First-principles data

When MgSe (Pm-3n, #223) is calculated with r2SCAN+rVV10, the mean Bader basin volume (Mg) is 7.1 Å³ and the mean Bader basin volume (Se) is 49.5 Å³.
We ran r²SCAN on the (10-10) surface of Ta4Nb5 (P-3m1) (12.0 Å film) and found that its surface energy is 2.64 J/m2.
We ran r²SCAN on Sc6HfZr2 (C2/m, #12) and found that its elastic constant (C11) is 113 GPa, its elastic constant (C12) is 38.0 GPa, its elastic constant (C13) is 35.3 GPa, its elastic constant (C22) is 123 GPa, its elastic constant (C23) is 47.7 GPa and its elastic constant (C33) is 125 GPa.
When KAgF4 (I4/mcm, #140) is calculated with r²SCAN, the density is 3.75 g/cm³, the energy above competing phases is -75 meV/atom and the cohesive energy is 3.13 eV/atom. In experiments on it, the density is 3.81 g/cm³ (KBrF4 type, powder, X-ray density).
When Sr at the Ba position (Sr_{Ba}) in Ba2LaNbO6 (C2/m, #12) (1 in every 6 substituted) is calculated with HSE06, the calculated widest gap near the Fermi level is 4.654 eV and the calculated gap between filled and empty levels is 4.654 eV.
We ran r²SCAN on CaPd5Ge2 (Immm, #71) and found that its density is 8.61 g/cm³, its energy above competing phases is 29 meV/atom, its cohesive energy is 4.41 eV/atom and its states at Fermi level is 0.40 per eV per atom.
We ran r²SCAN on Sc2Ru5P3 (Cmc21) and found that its nearest neighbours (Ru–P) is 2.27 Å, its nearest neighbours (Sc–P) is 2.60 Å and its nearest neighbours (Sc–Ru) is 2.74 Å.
When Ba2ScRuO6 (Fm-3m) is calculated with HSE06 (remark: not the ground state), the lowest optical phonon at the zone centre (negative if imaginary) is 119.8 cm⁻¹.
We ran r²SCAN on Ti6RhAs2 (P-62m, #189) and found that its field gradient Vzz (Rh) is 19.6 ×10²¹ V/m², its field gradient's asymmetry (Rh) is 0.00, its field gradient Vzz (As) is 1.50 ×10²¹ V/m², its field gradient's asymmetry (As) is 0.00, its quadrupole coupling size (As) is 11.2 MHz and its highest NQR line (As) is 5.62 MHz.
When AgBSe2 (Cc, #9) is calculated with r²SCAN, the bulk modulus is 26 GPa.
When WCr3 (Fm-3m, #225) is calculated with r²SCAN, the elastic constant (C11) is 398 GPa, the elastic constant (C12) is 61.3 GPa and the elastic constant (C44) is 111 GPa.
We ran r²SCAN on NiPtCuGa (Pmmm, #47) and found that its unscreened plasma energy of free electrons is 4.15 eV, its least unscreened plasma energy over polarisations is 3.42 eV, its lowest plasmon is 17.14 eV, its plasmonic quality −ε1/ε2 at 633 nm is 0.35, its sunlight absorbed by an opaque piece is 36 % and its daylight through a 10 nm film is 22 %.
We ran r2SCAN+rVV10 on a film of Al(111) (Fm-3m) on SnSe2(0001) (P-3m1) (remark: this method failed a lab check: work of separation) and found that its work of separation is 1.16 J/m².
We ran r²SCAN on Ca2BN2H (P4/nmm, #129) and found that its volume is 13.1 Å³/atom. Experiment gives Ca2BN2H (Pnma) a volume of 14.04 Å³/atom (diffraction).
When NiGe (P213, #198) is calculated with PBEsol, the lowest optical phonon at the zone centre (negative if imaginary) is 81.89 cm⁻¹.
We ran r²SCAN on an isolated Sb impurity in La3In4Ge (I4/mcm, #140) (remark: it replaces Ge) and found that its heat of solution at saturation is 0.03 eV and its change of volume is 8.5 Å³ per solute atom.